{"formula": "Cs2Rb2IrO4", "sg": "C2/m", "xc": "DFT (r2SCAN)", "band gap pressure coefficient [meV/GPa]": -25.6, "computed V(dE_g/dV) [eV]": 0.63, "computed rate of change of the minimum vertical gap with the natural logarithm of volume [eV]": 0.54, "d(log moment)/d(log volume)": 0.06, "bulk modulus B [GPa]": 24.7}
{"formula": "ZnInGaO4", "sg": "R3m", "xc": "DFT (r2SCAN)", "band gap pressure coefficient [meV/GPa]": 21.6, "computed V(dE_g/dV) [eV]": -3.90, "computed rate of change of the minimum vertical gap with the natural logarithm of volume [eV]": -3.90, "bulk modulus B [GPa]": 181}
{"formula": "Ba3Sb2", "sg": "P-3m1", "xc": "r²SCAN+rVV10", "band gap pressure coefficient [meV/GPa]": -91.5, "computed V(dE_g/dV) [eV]": 2.61, "computed rate of change of the minimum vertical gap with the natural logarithm of volume [eV]": 2.76, "bulk modulus B [GPa]": 28.5}
{"formula": "CuFeCr2O7", "sg": "P1", "xc": "r²SCAN+U", "band gap pressure coefficient [meV/GPa]": -18.8, "computed V(dE_g/dV) [eV]": 1.76, "computed rate of change of the minimum vertical gap with the natural logarithm of volume [eV]": -0.11, "d(log moment)/d(log volume)": 0.01, "bulk modulus B [GPa]": 93.5}
{"formula": "Ba4CaMn2MoO12", "sg": "R3m", "xc": "r²SCAN+U", "band gap pressure coefficient [meV/GPa]": 3.4, "computed V(dE_g/dV) [eV]": -0.34, "computed rate of change of the minimum vertical gap with the natural logarithm of volume [eV]": -0.19, "d(log moment)/d(log volume)": 0.28, "bulk modulus B [GPa]": 101}
{"formula": "K3LaSb2O6", "sg": "P-3m1", "xc": "DFT (r2SCAN)", "band gap pressure coefficient [meV/GPa]": 7.4, "computed V(dE_g/dV) [eV]": -0.28, "computed rate of change of the minimum vertical gap with the natural logarithm of volume [eV]": -0.06, "bulk modulus B [GPa]": 37.8}
{"formula": "Ca3VN3", "sg": "Cmcm", "xc": "DFT (r2SCAN)", "band gap pressure coefficient [meV/GPa]": -5.2, "computed V(dE_g/dV) [eV]": 0.49, "computed rate of change of the minimum vertical gap with the natural logarithm of volume [eV]": -1.26, "bulk modulus B [GPa]": 94.4}
{"formula": "BaSiO3", "sg": "R-3m", "xc": "DFT (r2SCAN)", "band gap pressure coefficient [meV/GPa]": 82.1, "computed V(dE_g/dV) [eV]": -12.2, "computed rate of change of the minimum vertical gap with the natural logarithm of volume [eV]": -12.3, "bulk modulus B [GPa]": 148}
{"formula": "Na4CoAuO5", "sg": "Cmcm", "xc": "r²SCAN+U", "band gap pressure coefficient [meV/GPa]": 3.6, "computed V(dE_g/dV) [eV]": -0.25, "computed rate of change of the minimum vertical gap with the natural logarithm of volume [eV]": -0.76, "d(log moment)/d(log volume)": 0.02, "bulk modulus B [GPa]": 69.9}
{"formula": "C13H18N2O7", "sg": "P1", "xc": "r²SCAN+rVV10", "band gap pressure coefficient [meV/GPa]": -7.5, "computed V(dE_g/dV) [eV]": 0.11, "computed rate of change of the minimum vertical gap with the natural logarithm of volume [eV]": -0.05, "bulk modulus B [GPa]": 14.6}
{"formula": "CrSbS3", "sg": "Pnma", "xc": "r²SCAN+rVV10", "band gap pressure coefficient [meV/GPa]": -34.1, "computed V(dE_g/dV) [eV]": 1.60, "computed rate of change of the minimum vertical gap with the natural logarithm of volume [eV]": 1.15, "d(log moment)/d(log volume)": 0.20, "bulk modulus B [GPa]": 46.9}
{"formula": "monoclinic perovskite BiScO3", "xc": "DFT (r2SCAN)", "band gap pressure coefficient [meV/GPa]": -27.6, "computed V(dE_g/dV) [eV]": 2.61, "computed rate of change of the minimum vertical gap with the natural logarithm of volume [eV]": 3.23, "bulk modulus B [GPa]": 94.6}
{"formula": "Mg5MnSb4", "sg": "P3m1", "xc": "r²SCAN+rVV10", "band gap pressure coefficient [meV/GPa]": -23.1, "computed V(dE_g/dV) [eV]": 1.12, "computed rate of change of the minimum vertical gap with the natural logarithm of volume [eV]": -1.00, "d(log moment)/d(log volume)": 0.16, "bulk modulus B [GPa]": 48.3}
{"formula": "C4H10ClNO", "sg": "P-1", "xc": "r²SCAN+rVV10", "band gap pressure coefficient [meV/GPa]": 49.8, "computed V(dE_g/dV) [eV]": -0.62, "computed rate of change of the minimum vertical gap with the natural logarithm of volume [eV]": -0.49, "bulk modulus B [GPa]": 12.5}
{"formula": "zircon-type TmPO4", "xc": "DFT (r2SCAN)", "remark": "4f levels left out", "band gap pressure coefficient [meV/GPa]": 50.3, "computed V(dE_g/dV) [eV]": -8.07, "computed rate of change of the minimum vertical gap with the natural logarithm of volume [eV]": -8.07, "bulk modulus B [GPa]": 160, "expt.": "bulk modulus = 144 GPa (zircon, 300 K, high-pressure XRD)"}
{"formula": "C3H9Cl3GaOP", "sg": "Cc", "xc": "r²SCAN+rVV10", "band gap pressure coefficient [meV/GPa]": 49.1, "computed V(dE_g/dV) [eV]": -0.49, "computed rate of change of the minimum vertical gap with the natural logarithm of volume [eV]": 0.12, "bulk modulus B [GPa]": 9.9}
{"formula": "K2WO4", "sg": "C2/m", "xc": "DFT (r2SCAN)", "band gap pressure coefficient [meV/GPa]": 77.4, "computed V(dE_g/dV) [eV]": -2.49, "computed rate of change of the minimum vertical gap with the natural logarithm of volume [eV]": -3.09, "bulk modulus B [GPa]": 32.1}
{"formula": "Sb2Se3", "sg": "Fdd2", "xc": "r²SCAN+rVV10", "band gap pressure coefficient [meV/GPa]": -210, "computed V(dE_g/dV) [eV]": 4.06, "computed rate of change of the minimum vertical gap with the natural logarithm of volume [eV]": 4.02, "bulk modulus B [GPa]": 19.3, "expt.": "Sb2Se3 (Pnma): pressure slope of the gap = -140 meV/GPa, bulk modulus = 32.7 GPa (powder, pressure-volume equation of state)"}
{"formula": "Ca2CoAlO5", "sg": "P1", "xc": "r²SCAN+U", "band gap pressure coefficient [meV/GPa]": 21.9, "computed V(dE_g/dV) [eV]": -3.04, "computed rate of change of the minimum vertical gap with the natural logarithm of volume [eV]": -2.44, "d(log moment)/d(log volume)": 0.09, "bulk modulus B [GPa]": 139}
{"formula": "AuSnPSe3", "sg": "P-1", "xc": "r²SCAN+rVV10", "band gap pressure coefficient [meV/GPa]": -182, "computed V(dE_g/dV) [eV]": 3.16, "computed rate of change of the minimum vertical gap with the natural logarithm of volume [eV]": 2.07, "bulk modulus B [GPa]": 17.4}
{"formula": "AgCu3O2", "sg": "R-3m", "xc": "DFT (r2SCAN)", "band gap pressure coefficient [meV/GPa]": 10.7, "computed V(dE_g/dV) [eV]": -0.91, "computed rate of change of the minimum vertical gap with the natural logarithm of volume [eV]": -1.20, "bulk modulus B [GPa]": 84.5}
{"formula": "Bi2NiTiO6", "sg": "R3", "xc": "r²SCAN+U", "band gap pressure coefficient [meV/GPa]": -29.4, "computed V(dE_g/dV) [eV]": 3.11, "computed rate of change of the minimum vertical gap with the natural logarithm of volume [eV]": 4.32, "d(log moment)/d(log volume)": 0.01, "bulk modulus B [GPa]": 106}
{"formula": "SmCrS3", "sg": "Pnma", "xc": "DFT (r2SCAN)", "remark": "4f levels left out; 4f moments left out", "band gap pressure coefficient [meV/GPa]": -5.7, "computed V(dE_g/dV) [eV]": 0.54, "computed rate of change of the minimum vertical gap with the natural logarithm of volume [eV]": 0.54, "d(log moment)/d(log volume)": 0.31, "bulk modulus B [GPa]": 94.7}
{"formula": "Zn3CoO4", "sg": "Pmn21", "xc": "r²SCAN+U", "band gap pressure coefficient [meV/GPa]": 6.7, "computed V(dE_g/dV) [eV]": -1.00, "computed rate of change of the minimum vertical gap with the natural logarithm of volume [eV]": -1.12, "d(log moment)/d(log volume)": 0.03, "bulk modulus B [GPa]": 149}
{"formula": "MgS", "sg": "R3m", "xc": "DFT (r2SCAN)", "band gap pressure coefficient [meV/GPa]": 86.6, "computed V(dE_g/dV) [eV]": -5.18, "computed rate of change of the minimum vertical gap with the natural logarithm of volume [eV]": -5.18, "bulk modulus B [GPa]": 59.9, "expt.": "MgS (Fm-3m): bulk modulus = 78.9 GPa (powder, high-pressure equation of state)"}
{"formula": "Zn2PdO4", "sg": "Imma", "xc": "DFT (r2SCAN)", "band gap pressure coefficient [meV/GPa]": -0.9, "computed V(dE_g/dV) [eV]": 0.16, "computed rate of change of the minimum vertical gap with the natural logarithm of volume [eV]": 0.06, "bulk modulus B [GPa]": 168}
{"formula": "Na4Sn3F10", "sg": "C2/c", "xc": "DFT (r2SCAN)", "band gap pressure coefficient [meV/GPa]": -115, "computed V(dE_g/dV) [eV]": 2.55, "computed rate of change of the minimum vertical gap with the natural logarithm of volume [eV]": 1.45, "bulk modulus B [GPa]": 22.1}
{"formula": "CaMgSi", "sg": "Pnma", "xc": "DFT (r2SCAN)", "band gap pressure coefficient [meV/GPa]": -16.1, "computed V(dE_g/dV) [eV]": 0.85, "computed rate of change of the minimum vertical gap with the natural logarithm of volume [eV]": 1.83, "bulk modulus B [GPa]": 53.2}
{"formula": "Ge2Ta2O7", "sg": "Cmc21", "xc": "DFT (r2SCAN)", "band gap pressure coefficient [meV/GPa]": -35.3, "computed V(dE_g/dV) [eV]": 3.11, "computed rate of change of the minimum vertical gap with the natural logarithm of volume [eV]": 0.95, "bulk modulus B [GPa]": 87.9}
{"formula": "K3SnTe3", "sg": "P21/c", "xc": "r²SCAN+rVV10", "band gap pressure coefficient [meV/GPa]": 15.3, "computed V(dE_g/dV) [eV]": -0.24, "computed rate of change of the minimum vertical gap with the natural logarithm of volume [eV]": -0.13, "bulk modulus B [GPa]": 15.6}
{"formula": "Ca2PF", "sg": "Pmmn", "xc": "DFT (r2SCAN)", "band gap pressure coefficient [meV/GPa]": -32.5, "computed V(dE_g/dV) [eV]": 1.93, "computed rate of change of the minimum vertical gap with the natural logarithm of volume [eV]": 1.87, "bulk modulus B [GPa]": 59.3}
{"formula": "LaGaO2S", "sg": "P4mm", "xc": "DFT (r2SCAN)", "band gap pressure coefficient [meV/GPa]": 60.4, "computed V(dE_g/dV) [eV]": -6.12, "computed rate of change of the minimum vertical gap with the natural logarithm of volume [eV]": -6.12, "bulk modulus B [GPa]": 101}